DFT results

When FeCO3 (R-3c) is measured, the C33 is 125 GPa (by Brillouin spectroscopy), the C44 is 41 GPa (by Brillouin spectroscopy) and the C66 is 59 GPa (give or take 3, by Brillouin spectroscopy). At the AM05 level, siderite (iron(II) carbonate) shows an elastic constant C33 of 128 GPa, an elastic constant C44 of 43.8 GPa and an elastic constant C66 of 53.3 GPa.
According to revPBE, rock-salt caesium hydride (space group Fm-3m, #225) has an elastic constant C33 of 15.7 GPa, an elastic constant C44 of 5.9 GPa and an elastic constant C66 of 5.9 GPa.
At the vdW-DF3-opt2 level, chalcopyrite zinc germanium diphosphide shows an elastic constant C33 of 122 GPa, an elastic constant C44 of 63.9 GPa and an elastic constant C66 of 63.3 GPa.
According to r2SCAN+D3, orthorhombic neodymium scandium oxide (space group Pnma, #62) has an elastic constant C33 of 297 GPa, an elastic constant C44 of 91.4 GPa and an elastic constant C66 of 108 GPa.
At the HSEsol level, hexagonal In2SrAs2 (space group P6_3/mmc, #194) shows an elastic constant C33 of 98.6 GPa, an elastic constant C44 of 32.7 GPa and an elastic constant C66 of 36.7 GPa.
Experimentally, TiNi (Pm-3m) has a C44 of 40 GPa (B2). According to r2SCAN+D4, titanium nickelide austenite has an elastic constant C33 of 205 GPa, an elastic constant C44 of 48.0 GPa and an elastic constant C66 of 48.0 GPa.
Experimentally, SrO (Fm-3m) has a C44 of 59 GPa (rock salt, single crystal). At the r²SCAN level, rock-salt strontium monoxide (space group Fm-3m, #225) shows an elastic constant C33 of 184 GPa, an elastic constant C44 of 55.4 GPa and an elastic constant C66 of 55.4 GPa.
At the r²SCAN level, Mg2Co2Si (space group P4/mbm) (on the lattice of Mg2Co2Ge) shows an elastic constant C33 of 163.8 GPa, an elastic constant C44 of 55.37 GPa, a Poisson's ratio (Hill average) of 0.247, a longitudinal speed of sound in a polycrystal of 6.301 km/s, a transverse speed of sound in a polycrystal of 3.653 km/s and an elastic Debye temperature of 492.6 K.
At the r²SCAN level, tetragonal AlZnCo2Cu2Ti2 (space group P-4m2, #115) (fixed Ti2Ir2Co2ZnAl cell) shows an elastic constant C33 of 169.0 GPa, an elastic constant C44 of 82.86 GPa, a Poisson's ratio (Hill average) of 0.320, a longitudinal speed of sound in a polycrystal of 5.507 km/s, a transverse speed of sound in a polycrystal of 2.835 km/s and an elastic Debye temperature of 398.4 K.
According to GGA-PBEsol, hexagonal Pd3ZrSi2 (space group P6/mmm, #191) has an elastic constant C33 of 310.3 GPa, an elastic constant C44 of 59.91 GPa, a Poisson's ratio (Hill average) of 0.370, a longitudinal speed of sound in a polycrystal of 5.450 km/s, a transverse speed of sound in a polycrystal of 2.478 km/s and an elastic Debye temperature of 332.5 K.
In the lab, Bi (R-3m) shows a C33 of 37 GPa (trigonal, single crystal, 298 K), a C44 of 11.23 GPa (single crystal, 295 K) and a C66 of 19.4 GPa (at 290 K, by ultrasonic pulse echo overlap, on a single crystal). According to r2SCAN+rVV10, elemental bismuth-I has an elastic constant C33 of 34.4 GPa, an elastic constant C44 of 16.4 GPa and an elastic constant C66 of 27.6 GPa.
As measured, GaSb (F-43m) has a C44 of 43.2 GPa (ZnS type, single crystal, adiabatic). At the PBE0 level, gallium(III) antimonide shows an elastic constant C33 of 88.8 GPa, an elastic constant C44 of 46.5 GPa and an elastic constant C66 of 46.5 GPa.
At the rVV10 level, trigonal SnInSe3 (space group P-31m, #162) shows an elastic constant C33 of 33.85 GPa, an elastic constant C44 of 3.02 GPa and a Poisson's ratio (Hill average) of 0.347.